Computed values

| Crystal | Symmetry | System | Method | Remark | Electrical resistivity at 300 K [μΩ cm] | measured |
|---|---|---|---|---|---|---|
| blue gold (AuIn2) | - | - | r²SCAN | - | 7.9 | resistivity = 6.3 μΩ cm (273 K) |
| Heusler LuPd2Pb | No. 225 | - | r²SCAN | - | 45.6 | - |
| cubic Laves phase YNi2 | - | - | GGA-PBEsol | - | 21.6 | YNi2 (F-43m): resistivity = 123.2 μΩ cm (polycrystal, 300 K) |
| B2 MgAg | Pm-3m | - | r²SCAN | - | 3.8 | resistivity = 4.873 μΩ cm |
| NiAs-type SnCu | No. 194 | +2.4% biaxial strain in the (0001) plane | GGA-PBEsol | - | 6.4 | - |
| ε-Ti2N | No. 136 | - | GGA-PBEsol | - | 21.0 | - |
| D022 NbAl3 | I4/mmm | -2% uniaxial strain along [110] | GGA-PBEsol | doubtful | 20.1 | - |
| C54 TiSi2 | - | - | GGA-PBEsol | - | 10.9 | resistivity = 18 μΩ cm (C54) |
| B2 YZn | Pm-3m | +1.5% uniaxial strain along [001] | GGA-PBEsol | - | 65.0 | unstrained YZn (β' (ordered beta-brass type), Pm-3m): resistivity = 30 μΩ cm (single crystal, 298 K, approximate value) |
| TiNbN | No. 156 | - | GGA-PBEsol | - | 36.5 | - |
| A15 Nb3Ir | - | - | GGA-PBEsol | - | 39.4 | - |
| RhPt3Al3Si | R3 | - | GGA-PBEsol | - | 35.1 | - |
| LuAg4In | F-43m | - | GGA-PBEsol | - | 35.2 | - |
| Al | Fm-3m | -0.5% biaxial strain in the (110) plane | GGA-PBEsol | doubtful: the k-mesh, or the interpolation on it, may be too coarse | 2.3 | unstrained Al (Fm-3m): resistivity = 2.6 μΩ cm (293 K) |
| VNbCB | No. 156 | - | GGA-PBEsol | - | 12.9 | - |
| Sc2TlN | No. 194 | - | r²SCAN | - | 21.7 | - |
| Li | Im-3m | -2.25% biaxial strain in the (111) plane, other dimensions held | GGA-PBEsol | doubtful: differences from other cells or methods may come from unequal k-meshes, smearings or other settings | 11.7 | unstrained Li (Im-3m): resistivity = 8.55 μΩ cm (273 K, conductivity) |
| Ni3N | R-3c | - | GGA-PBEsol | - | 26.8 | Ni3N (hexagonal, P6322): resistivity = 75 μΩ cm |
| Ni3In2S2 | No. 166 | - | GGA-PBEsol | - | 32.3 | - |
| Nb3Re | No. 123 | - | GGA-PBEsol | - | 5.4 | - |
| CaRhHgH | No. 187 | - | r²SCAN | - | 11.2 | - |
| AgRu3 | No. 139 | - | GGA-PBEsol | - | 25.4 | - |
| ordered Ti0.5Zr0.5C | No. 141 | on the lattice of HfZrC2 | GGA-PBEsol | - | 37.6 | - |
| PdRhO2 | No. 194 | - | r²SCAN | - | 14.7 | PdRhO2 (R-3m): resistivity = 10 μΩ cm (in the basal plane, 300 K, ion-beam-patterned bar) |
| rock-salt SnAs | No. 225 | - | r²SCAN | - | 9.4 | resistivity = 50 μΩ cm (298 K) |
| NiAgIr2 | No. 123 | - | GGA-PBEsol | - | 14.1 | - |
| CrB-type NbB | Cmcm | - | GGA-PBEsol | - | 9.0 | resistivity = 65 μΩ cm (approximate) |
| YCuIn | No. 189 | - | GGA-PBEsol | - | 26.1 | - |
| LiPt2 | No. 227 | - | r²SCAN | - | 15.2 | - |
| CoRuAl2 | No. 123 | 2 + 2 superlattice | GGA-PBEsol | - | 10.1 | - |
| LiTl | No. 221 | - | GGA-PBEsol | - | 10.5 | - |
| HfMoTe | No. 129 | - | r²SCAN | - | 69.5 | - |